Values from experiment

compound	unit cell volume (experimental)
UOSe (PbFCl type, P4/nmm, 6 atoms per cell)	106.2 Å³, or 17.69 Å³ per atom
MgSiN2 (Pna21, Z = 4, 10 K, time-of-flight neutron powder diffraction)	169.9 Å³, or 10.62 Å³ per atom
LaNbO4 (C2/c, Z = 4, diffraction)	332.4 Å³, or 13.85 Å³ per atom
DyHg (CsCl type, Pm-3m, Z = 1, 298 K)	49.67 Å³, or 24.84 Å³ per atom
SbH6CN3F4 (P212121, Z = 4, diffraction)	657.1 Å³, or 10.95 Å³ per atom
LiGa2Pt (Fm-3m, 16 atoms per cell, diffraction)	222 Å³, or 13.87 Å³ per atom
S (orthorhombic alpha, Fddd, 128 atoms per cell, 100 K, powder XRD)	3225 Å³, or 25.20 Å³ per atom
Mg5Ga2 (Ibam, Z = 4, diffraction)	579.1 Å³, or 20.68 Å³ per atom